Computed values

crystal & symmetry & functional & result & experimental value \\
\hline
CoO$_{12}$Ru$_2$Sr$_6$ & C2/m, No. 12 & r2SCAN+U & shear modulus 65.9 GPa; Young's modulus 168 GPa; Poisson's ratio 0.28; density ρ 5.62 g/cm³; bulk modulus 125 GPa; A^U 0.02 & - \\
YbSn3 & Pm-3m & r2SCAN & shear modulus 27.3 GPa; Young's modulus 70.3 GPa; Poisson's ratio 0.29; density ρ 8.56 g/cm³; bulk modulus 55.2 GPa; A^U 0.12 & - \\
Ti3TcO8 & C222 & r2SCAN & shear modulus 62 GPa; Young's modulus 168 GPa & - \\
Ca$_{23}$O$_{48}$PbPoW$_7$ & P$\bar{1}$, No. 2 & r2SCAN & shear modulus 67 GPa; Young's modulus 170 GPa & - \\
CoMoTaTi & F$\bar{4}$3m, No. 216 & r2SCAN & shear modulus 97.6 GPa; Young's modulus 251 GPa; Poisson's ratio 0.29; density ρ 10.7 g/cm³; bulk modulus 197 GPa; A^U 0.15 & - \\
Ni$_2$Rh$_6$V & C2/m, No. 12 & r2SCAN & shear modulus 126 GPa; Young's modulus 323 GPa; Poisson's ratio 0.28; density ρ 11.2 g/cm³; bulk modulus 248 GPa; A^U 0.61 & - \\
Bi$_2$CdSn & I$\bar{4}$2d, No. 122 & r2SCAN+rVV10 & shear modulus 14.1 GPa; Young's modulus 37.3 GPa; Poisson's ratio 0.33; density ρ 7.18 g/cm³; bulk modulus 36.1 GPa; A^U 0.93 & - \\
Au$_2$MgZr & Fm$\bar{3}$m, No. 225 & r2SCAN & shear modulus 35.8 GPa; Young's modulus 98.2 GPa; Poisson's ratio 0.37; density ρ 11.3 g/cm³; bulk modulus 127 GPa; A^U 0.97 & - \\
Ba$_2$RhZn & P6$_3$/mmc, No. 194 & r2SCAN+rVV10 & shear modulus 7 GPa; Young's modulus 18 GPa & - \\
CaO$_6$Sr$_2$W & P2$_1$/c, No. 14 & r2SCAN & shear modulus 65.1 GPa; Young's modulus 167 GPa; Poisson's ratio 0.28; density ρ 5.93 g/cm³; bulk modulus 127 GPa; A^U 0.19 & - \\
thortveitite (Sc2Si2O7) & C2/m & r2SCAN & shear modulus 78 GPa; Young's modulus 204 GPa & Young's modulus = 229 GPa (beta (type C), ceramic, 300 K, nanoindentation) \\
CTa & P6$_3$/mmc, No. 194 & PBEsol & shear modulus 224 GPa; Young's modulus 550 GPa & CTa (Fm-3m): shear modulus = 216 GPa (room-temperature experiment of Brown et al. 1966); CTa (face-centered cubic, Fm-3m): Young's modulus = 537 GPa \\